Calculated properties

Crystal  Space group  System  experiment  Method  Result
Re₂ZrHfSi₂  Amm2, #38  -  -  PBE  lattice parameter a 6.836 angstrom; length of lattice vector b 12.09 angstrom; unit cell dimension c 6.980 angstrom; density 12.06 g/cm³; average nearest-neighbor distance ⟨dNN⟩ 2.592 angstrom; minimum distance from Zr to its nearest neighbors 2.723 angstrom
hexagonal La₂O₂S  -  at p = 6 GPa  La2O2S (hexagonal, P-3m1) at ambient pressure: density = 5.81 g/cm³; La2O2S (P-3m1) at ambient pressure: a = 4.049, c = 6.939 Å (single crystal)  PBEsol  lattice parameter a 3.959 angstrom; unit cell dimension c 6.746 angstrom; density 6.199 g/cm³; average nearest-neighbor distance ⟨dNN⟩ 2.486 angstrom; minimum distance from La to its nearest neighbors 2.370 angstrom; longest La–X distance (X = first-shell neighbor) 2.382 angstrom